Ag (Fm-3m): theory against experiment

Resistivity at 300 K: calculated: DFT-PBEsol 1.639 μΩ cm; DFT-r2SCAN 1.776 μΩ cm | experiment: 1.6 μΩ cm (bulk); 1.61 μΩ cm (298 K, high purity)
Heat capacity at 300 K: calculated: DFT (LDA) 25.16 J/(K mol Ag); DFT-PBEsol 25.32 J/(K mol Ag); DFT-r2SCAN 25.8 J/(K mol Ag); PET-OMAD-S (machine-learned potential) 25.12 J/(K mol Ag); DFT-PBE 25.74 J/(K mol Ag) | experiment: 25.4 J/(mol K) (heat capacity, fcc, 298 K); 25.3 J/(mol K) (heat capacity, fcc, 298 K); 25.2 J/(mol K) (heat capacity, 293 K, purest)
Transverse speed of sound: calculated: revTPSS 1.91 km/s; DFT (LDA) 1.856 km/s; MS2 1.83 km/s; rSCAN 1.724 km/s; DFT-PBE 1.659 km/s; vdW-DF2 1.32 km/s; DFT-r2SCAN 1.701 km/s; rVV10 1.639 km/s; OFR2 1.73 km/s; AM05 1.808 km/s; PBE+D3 1.82 km/s; LAK 1.49 km/s; RPBE 1.569 km/s; DFT-PBEsol 1.808 km/s | experiment: 1690 m/s, or 1.69 km/s (fcc); 1.61 km/s (isotropic)
Lattice thermal conductivity at 300 K: calculated: DFT-r2SCAN 4.3 W/(m K) | experiment: 419 W/(m K) (thermal conductivity, 293 K); 418 W/(m K) (thermal conductivity, >99% purity); 412 W/(m K) (thermal conductivity, 293 K); 4.29 W/(cm K), or 429 W/(m K) (thermal conductivity, fcc, 298 K)
Band gap: calculated: vdW-DF-cx 0.00 eV; HSE12s 0.00 eV; MS-B86bl 0.00 eV; WC 0.00 eV; DFT-PBEsol 0.00 eV; LDA+SOC 0.00 eV; DFT-HSE06 0.00 eV; PBEsol+D3(BJ) 0.00 eV; DFT (LDA) 0.00 eV; DFT-PBE 0.00 eV; DFT-r2SCAN 0.00 eV; PBE+D3(BJ) 0.00 eV; HSEsol+SOC 0.00 eV; TPSS 0.00 eV | experiment: 0 eV (a metal, no gap)
Thermal expansion at 300 K: calculated: DFT-PBE 21.02 10⁻⁶/K; DFT (LDA) 15 10⁻⁶/K; PET-OMAD-S (machine-learned potential) 17 10⁻⁶/K; DFT-r2SCAN 20 10⁻⁶/K; DFT-PBEsol 16.68 10⁻⁶/K | experiment: 19.7 10⁻⁶/K; 19.1 10⁻⁶/K (fcc, 273 to 373 K); 19.3 10⁻⁶/K (273 to 373 K)